C10H6N8 [#14] by r2SCAN+rVV10 -> volume per atom 10.0 Å³ per atom; vs experimental value: volume = 10.29 Å³/atom (150 K, diffraction)